Q: What does r2SCAN+rVV10 give for ZrWSe$_{2}$Te$_{2}$ (space group P3m1, #156)?
A: The mean atomic volume is 25.3 Å³ per atom.

Task: estimate the r2SCAN meta-GGA result for the (001) surface of LiAlS2 (space group P-4m2).
Answer: surface energy σ 0.59 J/m²

Q: What does HSE06 hybrid DFT give for Mg2Pb3Se4Te (space group Imm2)?
A: The density is 5.236 g/cm^3, the mean nearest-neighbour distance is 2.791 Å, the a is 4.476 Å, the b lattice parameter is 4.707 Å, the lattice parameter c is 33.53 Å and the average Pb-site bond length (4 nearest neighbors) is 2.980 Å.

Q: What does r2SCAN meta-GGA give for YbNiSi$_{2}$ (space group Cmcm, #63)?
A: The density of states at the Fermi level with spin-orbit coupling is 1.02 per eV per atom.

Task: estimate the TM result for GaAl$_{6}$BN$_{8}$ (space group P-4m2, #115) (+2% biaxial strain in the (001) plane).
Answer: mean atomic volume 10.1 Å³ per atom

Q: What does r2SCAN meta-GGA give for ZrTi$_{2}$Rh$_{2}$In$_{3}$ (space group Amm2, #38)?
A: The zirconium electric field gradient (V$_{zz}$) is 7.90 ×10²¹ V/m², the asymmetry parameter of the electric field gradient at Zr is 0.28, the modulus of the zirconium nuclear quadrupole coupling e²Qq/h is 33.6 MHz, the highest-frequency Zr NQR line is 9.94 MHz, the titanium electric field gradient (V$_{zz}$) is 3.46 ×10²¹ V/m² and the asymmetry parameter of the electric field gradient at Ti is 0.35.

Q: What does r2SCAN shifted to the HSE06 gap + SOC give for AcTc$_{2}$O$_{8}$I (space group P-3m1, #164)?
A: The calculated absorption onset relative to the band gap is 0.06 eV, the energy at which direct absorption first reaches 10 per micrometre is 2.30 eV, the direct contribution to the absorption coefficient at 589 nm is 1.6 per μm and the ideal solar cell efficiency for a 0.5 μm thick absorber with direct absorption only is 20.1 %.

Task: estimate the HSE06 hybrid DFT result for CrB-type niobium monoboride (+1.5% shear strain between [001] and [010]) (remark: without LO-TO splitting).
Answer: highest Γ-point phonon frequency 616 cm^-1

Q: What does r2SCAN meta-GGA give for Cu$_{3}$AsS$_{4}$ (space group Pmn2$_{1}$, #31) (+0.5% biaxial strain in the (100) plane)?
A: The lowest optical-branch frequency at the BZ center (negative for an imaginary mode) is 63.36 cm^-1.

Q: What does r2SCAN meta-GGA give for Zr$_{6}$SnBi$_{2}$ (space group P-62m, #189)?
A: The elastic constant C$_{11}$ is 172 GPa, the elastic constant C$_{12}$ is 93.8 GPa, the elastic constant C$_{13}$ is 73.8 GPa, the elastic constant C$_{33}$ is 152 GPa and the elastic constant C$_{44}$ is 50.5 GPa.

Task: estimate the GGA-PBEsol result for the neutral point defect $\mathrm{Si_{Rh}}$ (11-fold site) in NbRh$_{5}$Si (space group P4/mmm, #123) (28-atom cell).
Answer: density of states within about 0.4 eV of the Fermi energy 0.645 states/eV per atom

Q: What does r2SCAN meta-GGA give for EuPdP (space group P63/mmc)?
A: The magnetic polarization J is 1.26 T and the electron spin polarisation at ε$_{F}$ is 83 %.

Task: estimate the HSE06+D3 result for 1T-platinum disulfide (space group P-3m1, #164) (+3% biaxial strain in the (10-10) plane, other dimensions held).
Answer: lowest optical-branch frequency at the BZ center (negative for an imaginary mode) 311.4 cm^-1

Task: estimate the GGA-PBEsol result for ordered PbSe$_{0.5}$Te$_{0.5}$ (space group P4/nmm, #129).
Answer: formation energy per atom -0.43 eV per atom

In experiments on CaMoO4 (I41/a), the band gap is 4.5 eV (tetragonal scheelite, single crystal, optical absorption).
Task: estimate the DD-PBE0 result for scheelite-type calcium molybdate (space group I4$_{1}$/a, #88).
Answer: calculated band gap 5.80 eV

Q: What does r2SCAN meta-GGA give for Sr$_{2}$VO$_{4}$Cl (space group Pbcm, #57) (at 600 K)?
A: The size of cubic forces relative to harmonic forces in per cent for classical thermal motion is 22, the percentage of the inverse lifetime of heat-carrying phonons due to four-phonon collisions is 16 and the coherences' conductivity κ$_{C}$ as a percentage of total lattice thermal conductivity is 35.

Task: estimate the HSE06 hybrid DFT result for V on Y's site in YSi3N5 (space group P212121).
Answer: (2+/+) double donor level above the valence band 0.47 eV, (2+/+) double donor level below the conduction band 4.67 eV, (+/0) donor level above the valence band 0.74 eV, (+/0) donor level below the conduction band 4.40 eV, (0/-) acceptor level above the valence band 2.40 eV and (0/-) acceptor level below the conduction band 2.74 eV

Q: What does r2SCAN meta-GGA give for the (0001) face of Zr$_{2}$Fe$_{3}$Si (space group P6$_{3}$/mmc, #194) (outermost layer a half-occupied layer of Si, subsurface Zr)?
A: The surface energy σ is 2.48 J/m².

Task: estimate the r2SCAN meta-GGA result for Hf$_{3}$Zr$_{2}$Bi$_{2}$ (space group C2/m, #12).
Answer: shortest Hf–Bi bond length 2.95 Å, shortest Hf–Hf distance 3.04 Å and shortest Zr–Bi bond length 3.08 Å

Q: What does r2SCAN meta-GGA give for Ta$_{4}$CrMn$_{3}$ (space group P4/mmm, #123)?
A: The average Ta Bader charge is 0.63 e, the average Cr Bader charge is -0.29 e and the average Mn Bader charge is -0.74 e.

Q: What does HSE06 hybrid DFT give for the point defect $\mathrm{V_{Cu}}$ in ordered CuGaTe$_{1.5}$S$_{0.5}$ (space group C2, #5)?
A: The (0/-) acceptor level above the valence band is 0.04 eV and the (0/-) acceptor level below the conduction band is 1.44 eV.

Task: estimate the PBEsol+DMFT result for Fe$_{3}$Ir$_{2}$PdNi$_{6}$ (space group Pmm2, #25) (+2.4% biaxial strain in the (001) plane).
Answer: long-time d-shell moment in the paramagnet (maximum over sites) 2.652 Bohr magnetons and maximum instantaneous local moment of a d shell 2.832 Bohr magnetons

Task: estimate the r2SCAN meta-GGA result for Ba$_{2}$Al$_{3}$O$_{6}$F (space group P-1, #2).
Answer: average Ba Bader charge 1.65 e, average Al Bader charge 2.56 e, average O Bader charge -1.69 e and average F Bader charge -0.85 e

Q: What does r2SCAN meta-GGA give for YCo$_{2}$Al (space group Pmma, #51)?
A: The Drude plasma frequency is 3.17 eV, the root mean square (RMS) electron velocity on the Fermi surface is 3.21 ×10⁵ m/s, the bulk resistivity × electron mean free path is 18.0 ×10⁻¹⁶ Ω m², the min. plasma freq. is 2.31 eV, the largest principal value of ω$_{p}$ is 3.71 eV and the best-axis ρλ is 13.7 ×10⁻¹⁶ Ω m².

Task: estimate the r2SCAN meta-GGA result for GdSeF (space group P4/nmm, #129).
Answer: avg. Bader vol. (Gd) 15.5 Å³, avg. Bader vol. (Se) 27.6 Å³ and avg. Bader vol. (F) 11.9 Å³

When Pb2MoO5 (C2/m) is measured, the band gap is 4.25 eV (single crystal, optical absorption edge) and the density is 7.1 g/cm³ (single crystal).
Task: estimate the HSE06+D3 result for Pb2MoO5 (space group Cc).
Answer: calculated smallest valence-to-conduction band separation at the same k-point 3.16 eV, bandgap calculated with spin–orbit coupling (SOC) 2.92 eV, density 8.36 g/cm^3 and energy above the convex hull of competing phases 69 meV atom⁻¹

Task: estimate the r2SCAN+D3(BJ) result for FrCsTiCl$_{6}$ (space group F-43m, #216).
Answer: electron effective mass m* 2.92 m_e

Q: What does r2SCAN meta-GGA give for Sr$_{2}$Bi$_{2}$O$_{2}$Se$_{3}$ (space group C2/m, #12) (at 300 K)?
A: The phonon frequency below which 50% of the heat is carried for a grain size of 100 nm is 50 cm^-1 and the phonon frequency below which 90% of the heat is carried for a grain size of 100 nm is 326 cm^-1.

Task: estimate the r2SCAN meta-GGA result for CsLiBaP2O7 (space group P21/c).
Answer: hole effective mass along b 3.7 m_e and hole effective mass at 4° from the c axis 42 m_e

Q: What does r2SCAN meta-GGA give for perovskite lanthanum indate?
A: The elastic constant C$_{11}$ is 245 GPa, the elastic constant C$_{12}$ is 118 GPa, the elastic constant C$_{13}$ is 128 GPa, the elastic constant C$_{22}$ is 219 GPa, the elastic constant C$_{23}$ is 116 GPa and the elastic constant C$_{33}$ is 245 GPa.

Task: estimate the r2SCAN meta-GGA result for BaPdZn2 (space group Cmcm).
Answer: formation energy per atom -0.47 eV per atom

Q: What does r2SCAN meta-GGA give for Nb$_{3}$IrNi$_{2}$ (space group P4/mmm, #123) (remark: without LO-TO splitting)?
A: The highest Γ-point phonon frequency is 231 cm^-1.